At the r²SCAN+rVV10 level, TlLaSe2 [Fd-3m, #227] shows a volume per atom of 31.5 A^3/atom.
At the PBEsol with the coupling to phonons level, ThSbSe [P4/nmm] shows a Sommerfeld constant γ of 3.95 mJ/(mol K²).
According to PET-OMAD-S+D3(BJ) (machine-learned potential), gamma-CuI [F-43m] has a volume per atom of 25.4 A^3/atom. Experimentally, it has a volume of 29.08 Å³/atom (diffraction).
At the DD-RSH-CAM with spin-orbit coupling level, Ag2ZnTeI2 [P3m1, #156] shows a theoretical DD-RSH-CAM direct–fundamental gap difference E_g,dir − E_g of 0.00 eV.
At the HSEsol level, BaSrHfO4 [Pnma] shows a net spin moment of 0.00 Bohr magnetons per atom.
According to r²SCAN+rVV10, Sr4SiI2Br2 [C2/m, #12] has a volume per atom of 38.1 A^3/atom.
According to r2SCAN, Sc8Ru3Rh4 [Pm-3m, #221] has a theoretical density of 6.85 g/cm^3, an energy relative to competing phases of 28 meV per atom, an E_coh per atom of 5.67 eV/atom and a DOS at the Fermi level of 0.38 per eV per atom.
At the PBEsol level, hexagonal close-packed rhenium shows a ρλ figure of merit for basal-plane transport of 6.839 10⁻¹⁶ Ω m² and a ρ_0 × λ (∥ c) of 4.479 10⁻¹⁶ Ω m².